Simulation summary

[HISS+SOC] Ti₂Ag₄SeSTe₄ in No. 8: calculated E_gap = 1.0 eV
[DFT (r2SCAN)] CsAlSe₂O₈ in No. 12: calculated E_gap = 4.3 eV
[DFT (r2SCAN)] Na₂SnB₂O₆ in No. 148: calculated E_gap = 4.2 eV
[hybrid DFT (HSE06)] Al₂GaN₃ in No. 156, ε_biax = +1% in the (0001) plane: calculated E_gap = 4.3 eV [observed: Al2GaN3 (alloy, P63mc): band gap 4.87 eV (film, optical transmittance and reflectance)]
[hybrid DFT (HSE06)] FeRh₂Ge in No. 123: calculated E_gap = 0.0 eV
[PBE+D3] gamma-lithium aluminate: calculated E_gap = 4.8 eV
[hybrid DFT (HSE06)] SrAgPoF in P4/nmm: calculated E_gap = 1.3 eV
[DFT (r2SCAN)] Sn₂₇O₅₂ in No. 10: calculated E_gap = 0.6 eV
[hybrid DFT (HSE06)] Ga₂Ba₃Si₃ in No. 63: calculated E_gap = 0.0 eV
[DFT-LDA] YHBrI in No. 186, under uniaxial strain of -2% in the [0001] direction: calculated E_gap = 2.9 eV
[r2SCAN+U] Rb2NaUF8 in I-4m2: calculated E_gap = 1.7 eV
[DFT (r2SCAN)] Pd₃PtW₂, (110) surface slab, approximately 9 Å thick, indexed in the unit cell of the ordered structure: calculated E_gap = 0.0 eV
[r2SCAN+U] Ti₄Ba₃O₉ in No. 5: calculated E_gap = 0.9 eV
[hybrid DFT (HSE06)] SnIn₂FeO₆ in No. 1: calculated E_gap = 0.7 eV
[hybrid DFT (HSE06)] MgIn₂Te₄ (magnesium indium telluride) in No. 40: calculated E_gap = 1.3 eV
[DD-r2SCANH with spin-orbit coupling] Bi2GeO5 in Cmc21: calculated E_gap = 4.2 eV [observed: Bi2GeO5 (orthorhombic, Cmc21): optical gap 3.35 eV (powder, nanostructure, from absorption edge near 370 nm, nanosheet microflowers, UV-vis diffuse reflectance)]